DFT (r2SCAN) predicts that AlAuNb6 (Pm-3, #200) has an Im ε_inter at ħω = 3 eV of 21 and an Im ε_inter at ħω = 5 eV of 9.2. r²SCAN+rVV10 predicts that TiZr3In3Se8 (R-3m, #166) has a shortest Ti–Se bond length of 2.66 Å, a shortest Zr–Se bond length of 2.70 Å and a shortest In–Se bond length of 3.14 Å. DFT (r2SCAN) gives GaZnF6 (R-3, #148) a magnetic moment per atom of 0.12 μ_B/atom. HSE06+D3 gives chalcopyrite GaCuS2 a compression modulus of 90 GPa. In experiments on it, the bulk modulus is 97 GPa. r²SCAN with HSE06 band edges predicts that an O vacancy defect (Vac_O) in tetragonal GeO2 (remark: further charges may be stable) has a zero-phonon energy for hole capture at a centre of charge 0 of 2.44 eV, a reorganization energy for hole capture by the q = 0 defect of 1.18 eV, a mean phonon energy ħω for hole capture at q = 0 of 62 meV, a lower bound to the Huang-Rhys S factor for hole capture at a centre in charge state 0 of 19.1, a classical NMP hole-capture barrier (initial charge state 0) of 0.33 eV and an emission peak energy for radiative hole capture in charge state 0 of 1.26 eV. DFT (r2SCAN) gives Al4Ga2La3 (C2/m, #12) a modulus of elasticity in shear of 52.2 GPa, a Young's modulus of 124 GPa, a Poisson coefficient of 0.19, a crystallographic density D_x of 4.89 g/cc, a modulus of hydrostatic compression of 65.1 GPa and a universal anisotropy index A^U of 0.22. r²SCAN+rVV10 gives Na2LiNpBr6 (R3) an on-site magnetic moment m_Np of 3.75 Bohr magnetons. HSE06+SOC predicts that electrons in CH3CsN2O (P212121) has a S (600 K, doping 1e+18 cm⁻³) of -559 μV K⁻¹, a S (600 K, doping 1e+19 cm⁻³) of -362 μV K⁻¹, a S (600 K, doping 1e+20 cm⁻³) of -179 μV K⁻¹ and a S (600 K, doping 1e+21 cm⁻³) of -64 μV K⁻¹. PBEsol+SOC predicts that Hg3Zr (Pm-3m, #221) has a ħω_ph at 50% of cumulative ρ(77 K) of 7.3 meV. DFT (r2SCAN) predicts that Nb3TiZr3N8 (R-3m, #166) has an Im ε_inter at ħω = 3 eV of 6.2 and an Im ε_inter at ħω = 5 eV of 5.8. DFT (r2SCAN) gives IrTa3 (Pm-3n, #223) (on the lattice of Mo3Ir) a min. optical phonon freq. at Γ (imag. as negative) of 111.7 cm⁻¹. r²SCAN+rVV10 predicts that Pd3Ta4Te16 (C2/m, #12) has a 46 component of the elastic stiffness tensor in Voigt notation of -10.8 GPa. r²SCAN+rVV10 gives BaDyCuTe3 (Cmcm) a V/N of 30.7 Å³/atom. r²SCAN+rVV10 gives the PaN(100)/BP(110) interface a shortest nearest-neighbor distance across the interface of 2.57 Å and an interface dipole barrier of -2.67 eV. DFT (r2SCAN) gives Ba3LaIrO6 (R-3c) (at 300 K) a cubic-to-harmonic force ratio in percent at classical thermal displacements of 17, a four-phonon percentage of the total scattering rate of heat-carrying phonons of 4 and a percentage of κ_lat carried by phonon coherences of 9. r²SCAN+U predicts that Li2FeWO6 (P1) has an energy separation to the next valence band of the same spin of 0.34 eV.